| formula | space group | experiment | theory | result |
|---|---|---|---|---|
| Sc2RuAg | Fm-3m | - | r2SCAN+rVV10 | shear modulus 42 GPa; E-modulus 114 GPa |
| tetragonal Ta₂Te | P4/nmm | - | r2SCAN+rVV10 | shear modulus 29 GPa; E-modulus 77 GPa |
| hexagonal Ti₂ScGeN₂ | P6₃/mmc | - | DFT-r2SCAN | shear modulus 128 GPa; E-modulus 313 GPa |
| trigonal PuNaRbCl₆ | P-31c | - | r2SCAN+rVV10 | shear modulus 4.3 GPa; E-modulus 11.6 GPa; Poisson ratio 0.34; crystallographic density D_x 3.22 g/cm³; modulus of hydrostatic compression 10.6 GPa; A_U 4.4 |
| rhombohedral InSc₃S₆ | R3 | - | DFT-r2SCAN | shear modulus 34.7 GPa; E-modulus 91.9 GPa; Poisson ratio 0.32; crystallographic density D_x 3.42 g/cm³; modulus of hydrostatic compression 86.2 GPa; A_U 0.08 |
| monoclinic Fe₇Ge₃ | C2/m | - | DFT-r2SCAN | shear modulus 53.2 GPa; E-modulus 142 GPa; Poisson ratio 0.33; crystallographic density D_x 8.05 g/cm³; modulus of hydrostatic compression 142 GPa; A_U 2.9 |
| orthorhombic Mo₂WTa₂Si₃ | Ibam | - | DFT-r2SCAN | shear modulus 134 GPa; E-modulus 342 GPa; Poisson ratio 0.27; crystallographic density D_x 11.5 g/cm³; modulus of hydrostatic compression 248 GPa; A_U 0.15 |
| Mn3Fe4F18 | I-43m | - | r2SCAN+U+rVV10 | shear modulus 38 GPa; E-modulus 102 GPa |
| Li5CoN4 | P4/m | - | DFT-r2SCAN | shear modulus 96 GPa; E-modulus 226 GPa |
| trigonal IrAlCaO₆ | P-31c | - | DFT-r2SCAN | shear modulus 51.8 GPa; E-modulus 135 GPa; Poisson ratio 0.30; crystallographic density D_x 5.41 g/cm³; modulus of hydrostatic compression 106 GPa; A_U 1.2 |
| monoclinic K₆Si₂OS₆ | P2₁/c | - | r2SCAN+rVV10 | shear modulus 15.0 GPa; E-modulus 37.6 GPa; Poisson ratio 0.26; crystallographic density D_x 2.14 g/cm³; modulus of hydrostatic compression 25.0 GPa; A_U 0.36 |
| orthorhombic CrZnN₂ | Pna2₁ | - | DFT-r2SCAN | shear modulus 71 GPa; E-modulus 188 GPa |
| orthorhombic ordered Ga₀.₂Al₀.₈P | Imm2 | - | DFT-r2SCAN | shear modulus 52.7 GPa; E-modulus 132 GPa; Poisson ratio 0.26; crystallographic density D_x 2.69 g/cm³; modulus of hydrostatic compression 90.1 GPa; A_U 0.50 |
| Sc4TiN5 | C2/m | - | DFT-r2SCAN | shear modulus 179 GPa; E-modulus 426 GPa |
| La4N3F | Cmmm | - | DFT-r2SCAN | shear modulus 60.7 GPa; E-modulus 155 GPa; Poisson ratio 0.28; crystallographic density D_x 7.00 g/cm³; modulus of hydrostatic compression 117 GPa; A_U 0.22 |
| monoclinic ordered Mg₀.₅Hg₀.₅S | Cm | - | DFT-r2SCAN | shear modulus 17.1 GPa; E-modulus 46.7 GPa; Poisson ratio 0.37; crystallographic density D_x 4.94 g/cm³; modulus of hydrostatic compression 58.5 GPa; A_U 0.19 |
| trigonal ordered Ba₀.₂₅Sr₀.₇₅Cu | P3m1 | - | r2SCAN+rVV10 | shear modulus 10.2 GPa; E-modulus 26.9 GPa; Poisson ratio 0.31; crystallographic density D_x 4.30 g/cm³; modulus of hydrostatic compression 23.2 GPa; A_U 1.7 |
| CaPd4P2 | P42/mnm | - | DFT-r2SCAN | shear modulus 39 GPa; E-modulus 107 GPa |
| tetragonal CuMnLaP₂ | I-4m2 | - | DFT-r2SCAN | shear modulus 41.1 GPa; E-modulus 107 GPa; Poisson ratio 0.30; crystallographic density D_x 5.91 g/cm³; modulus of hydrostatic compression 88.2 GPa; A_U 0.59 |
| tetragonal Ir₃RhCa₂Ge₄ | P-4m2 | - | DFT-r2SCAN | shear modulus 39.6 GPa; E-modulus 109 GPa; Poisson ratio 0.37; crystallographic density D_x 9.72 g/cm³; modulus of hydrostatic compression 144 GPa; A_U 0.22 |
| triclinic WBa₃Rb₅Sb₃O₁₆ | P1 | - | DFT-r2SCAN | shear modulus 19 GPa; E-modulus 50 GPa |
| orthorhombic Al₅AuV₆ | Immm | - | DFT-r2SCAN | shear modulus 89.5 GPa; E-modulus 217 GPa; Poisson ratio 0.21; crystallographic density D_x 5.98 g/cm³; modulus of hydrostatic compression 125 GPa; A_U 0.83 |
| monoclinic SnBa₂P₂ | P2₁/c | - | r2SCAN+rVV10 | shear modulus 22.4 GPa; E-modulus 56.3 GPa; Poisson ratio 0.26; crystallographic density D_x 4.80 g/cm³; modulus of hydrostatic compression 38.8 GPa; A_U 1.3 |
| hexagonal diamond Si | P6₃/mmc | Si (Fd-3m): shear modulus 67 GPa (polycrystal, 298 K), Young's modulus 160 GPa (298 K), Poisson's ratio 0.28 (298 K), bulk modulus 97.83 GPa (single crystal, from single-crystal elastic constants); Si (α): density 2.33 g/cm³ (298 K) | DFT-r2SCAN | shear modulus 67.7 GPa; E-modulus 165 GPa; Poisson ratio 0.22; crystallographic density D_x 2.31 g/cm³; modulus of hydrostatic compression 96.8 GPa; A_U 0.23 |
| orthorhombic Hf₂B₃ | Cmcm | - | DFT-r2SCAN | shear modulus 214 GPa; E-modulus 490 GPa; Poisson ratio 0.15; crystallographic density D_x 11.7 g/cm³; modulus of hydrostatic compression 231 GPa; A_U 0.13 |
| tetragonal Ru₂Ti₃ | P4/mmm | - | DFT-r2SCAN | shear modulus 97.7 GPa; E-modulus 250 GPa; Poisson ratio 0.28; crystallographic density D_x 7.69 g/cm³; modulus of hydrostatic compression 190 GPa; A_U 0.27 |
| triclinic MoNdO₄Br | P-1 | - | DFT-r2SCAN | shear modulus 20.5 GPa; E-modulus 54.6 GPa; Poisson ratio 0.33; crystallographic density D_x 4.79 g/cm³; modulus of hydrostatic compression 48.4 GPa; A_U 4.2 |
| Y3Zn2 | P4/mmm | - | DFT-r2SCAN | shear modulus 32.3 GPa; E-modulus 81.1 GPa; Poisson ratio 0.26; crystallographic density D_x 5.30 g/cm³; modulus of hydrostatic compression 55.6 GPa; A_U 0.33 |
| NaTm(SeO4)2 | P-1 | - | DFT-r2SCAN | shear modulus 34.4 GPa; E-modulus 88.8 GPa; Poisson ratio 0.29; crystallographic density D_x 5.09 g/cm³; modulus of hydrostatic compression 68.6 GPa; A_U 0.60 |
| monoclinic CeBa₂Li₂O₅ | C2/m | - | DFT-r2SCAN | shear modulus 43.3 GPa; E-modulus 110 GPa; Poisson ratio 0.27; crystallographic density D_x 5.61 g/cm³; modulus of hydrostatic compression 79.6 GPa; A_U 0.37 |
| Mn3V2O8 | Cmce | bulk modulus 116 GPa (high-pressure XRD to 12 GPa) | r2SCAN+U | shear modulus 50.4 GPa; E-modulus 132 GPa; Poisson ratio 0.31; crystallographic density D_x 4.24 g/cm³; modulus of hydrostatic compression 112 GPa; A_U 0.05 |
| Sr4SeS3 | P4/mmm | - | r2SCAN+rVV10 | shear modulus 34.6 GPa; E-modulus 85.0 GPa; Poisson ratio 0.23; crystallographic density D_x 3.89 g/cm³; modulus of hydrostatic compression 52.1 GPa; A_U 0.60 |